trigonal MgBe2As2(11-20) surface (P-3m1, #164), 7.5 Å thick film by GGA-PBEsol -> calculated energy gap 1.06 eV
NaAlSiS4 (I-4) by GGA-PBEsol -> total magnetic moment per atom 0.00 μ_B/atom
rhombohedral BiSb3Te6 (R3m, #160) by r2SCAN+rVV10 -> volume per atom 33.4 Å³/atom
orthorhombic antimony telluride (Sb2Te3) (Pnma, #62), two-dimensional crystal, 1 layer thick by PBE+D3(BJ) -> cleavage energy E_cl 0.46 J/m^2
ZrNI (P21/c) by r2SCAN+D3 -> ρ_calc 5.26 g/cm^3, energy above the convex hull of competing phases -127 meV/atom; vs lab value: ZrNI (FeOCl type, Pmmn): density = 5.31 g/cm³ (X-ray density, X-ray powder diffraction)
hexagonal Hf3TaB8 (P6/mmm, #191) by GGA-PBEsol -> E_form -1.01 eV per atom
monoclinic (HF)2(NF3) (Cm, #8) by BSE on r2SCAN -> N K-edge linear dichroism 17.268 Mb, E_CBM − E_peak for the first N K-edge XANES peak (BSE) 9.7 eV
orthorhombic Ca3GeO (Imma, #74) by LDA -> calculated energy gap 0.00 eV; vs lab value: band gap = 0.8 eV (powder, diffuse reflectance)
orthorhombic chromium(II) iodide (CrI2) (Pnnm, #58) by r2SCAN+U+rVV10 -> E_form -0.55 eV per atom; vs lab value: CrI2 (Cmcm): formation enthalpy = -156.9 kJ/mol (298.15 K)
monoclinic MgZr2N2I4 (C2/m, #12) by r2SCAN+rVV10 -> volume per atom 26.4 Å³/atom
tetragonal zirconia by GGA-PBE -> ρ_calc 5.91 g/cm^3, energy above the convex hull of competing phases 36 meV/atom, cohesive energy (E_coh) 7.53 eV per atom; vs lab value: density = 6.1 g/cm³ (tetragonal); ZrO2 (monoclinic, P21/c): cohesive energy = 7.63 eV per atom (atomization enthalpy at 298 K, thermochemical cycle)
rhombohedral Na13Ca2U2P3 (R-3m, #166), compare: mixture by LDA -> volume V calculated within the local density approximation (LDA) 31.39 Å³/atom, LDA-calculated formation enthalpy ΔH_f at 0 K -0.276 eV per atom, LDA max. site moment 1.27 Bohr magnetons